## C2PrRh (space group No. 38)
r2SCAN + spin-orbit coupling results
remark: The undoped crystal's own electrons and holes change the coefficient by 10 μV/K or more up to 10²¹ per cm³ at 300 K, up to 10²¹ at 600 K and up to 10²¹ at 900 K, and the second set's often at heavier doping and lower temperature too. Those values, of which some even have their sign reversed, hang on the overlap, and on giving electrons and holes the same relaxation time. r2SCAN can close a real gap
undoped Seebeck coefficient (a, 300 K): -21 μV/K
undoped Seebeck coefficient (a, 600 K): -40 μV/K
undoped Seebeck coefficient (a, 900 K): -57 μV/K
undoped Seebeck coefficient (b, 300 K): -8 μV/K
undoped Seebeck coefficient (b, 600 K): -17 μV/K
undoped Seebeck coefficient (b, 900 K): -23 μV/K

## BiPd2Sb (space group No. 187), (11-22) surface
r2SCAN+rVV10 results
work function: 4.42 eV

## InO6Sr2W (space group No. 14)
r2SCAN+U results
energy above hull: 34 meV/atom
density: 7.09 g/cm³

## amorphous InGaZnO4, F on O's site, mean over sites, Fermi level at the valence band's top, against F2 molecules and O2 molecules
HSE06 results
remark: this method failed its lab check; a learned potential made the glass
formation energy (charge +1): -3.40 eV

## In6O12W (space group No. 148)
r2SCAN results
elastic constant (C15): 6.4 GPa

## B4Eu4F2O11 (space group No. 15)
r2SCAN results
elastic constant (C46): -4.4 GPa

## AsCaSc (space group No. 139)
r2SCAN results
resistivity times mean free path along worst axis: 121 ×10⁻¹⁶ Ω m²
spin polarisation of current: 37 %

## MgPb3SnS5 (space group R3m)
r2SCAN results
lowest optical phonon at the zone centre (negative if imaginary): 30.90 cm⁻¹

## Ag5BaMg5Sr (space group No. 47)
BEEF-vdW results
volume: 25.2 Å³/atom

## B6Cr2Y (space group No. 71)
r2SCAN results
elastic constant (C44): 212 GPa
elastic constant (C55): 207 GPa
elastic constant (C66): 207 GPa

## Pd6Pt (space group No. 12)
r2SCAN+rVV10 results
volume: 14.7 Å³/atom

## GeHoSn (space group No. 63), 119Sn Mössbauer spectrum
r2SCAN results
isomer shift against CaSnO3 or SnO2 (Sn): 2.07 mm/s
quadrupole splitting (Sn): 1.43 mm/s
field gradient Vzz (Sn): -17.2 ×10²¹ V/m²
field gradient's asymmetry (Sn): 0.14

## InNiO6Rh2 (space group No. 146)
r2SCAN results
density: 7.28 g/cm³
energy above competing phases: 63 meV/atom
cohesive energy: 4.64 eV/atom
states at Fermi level: 0.46 per eV per atom

## AlPSeZn (space group No. 160), electron transport
HSE06 + spin-orbit coupling results
highest power factor over relaxation time (300 K): 8.5 ×10¹⁰ W/(m K² s)
highest power factor over relaxation time (600 K): 28 ×10¹⁰ W/(m K² s)
highest power factor over relaxation time (900 K): 63 ×10¹⁰ W/(m K² s)

## K2O12Pu3Tl (space group No. 166)
r2SCAN+U results
electrons per atom (filled shells, K 3p): 6.0
band centre from the valence band top (filled shells, K 3p): -11.97 eV
electrons per atom (filled shells, Tl 6s): 1.8
band centre from the valence band top (filled shells, Tl 6s): -2.03 eV
electrons per atom (filled shells, Tl 6p): 0.4
band centre from the valence band top (filled shells, Tl 6p): -2.99 eV

## LaCuTeS (space group P21/c)
r2SCAN results
bulk modulus: 65 GPa

## tetragonal lead tungsten oxide
N12 results
volume: 14.9 Å³/atom
experiment: volume = 14.99 Å³/atom (290 K, diffraction)

## Sb23Te77 glass (at.%)
r2SCAN+rVV10 results
remark: a learned potential made the glass
density: 5.894 g/cm³
Young's modulus: 21.786 GPa
mean coordination: 2.569
mean bond length: 2.914 Å
formation energy: 0.043 eV/atom

## Br8Li2NaNp (space group No. 2)
r2SCAN+rVV10 results
cohesive energy: 3.24 eV/atom
density: 4.23 g/cm³

## CoFe3Pt2 (space group No. 123)
HISS results
remark: doubtful: it relaxed to a cell whose proportions differ from the given one's by over 8%
lowest optical phonon at the zone centre (negative if imaginary): 65.26 cm⁻¹

## rhombohedral lanthanum iron oxide (space group No. 167), at 7.5 GPa
r2SCAN results
volume: 11.6 Å³/atom
experiment: LaFeO3 (Pnma) at ambient pressure: volume = 12.14 Å³/atom (275 K, diffraction)

## Fm-3m scandium antimonide (100) grown on P-42m AgIn5Se8(001)
r2SCAN+rVV10 results
shortest distance across: 2.83 Å
interface dipole: -0.231 eV

## FGaO (space group No. 59)
r2SCAN+rVV10 results
electron effective mass: 0.38 m_e

## osarsite (AsOsS) (space group No. 14)
r2SCAN+rVV10 results
shear modulus: 121 GPa
Young's modulus: 295 GPa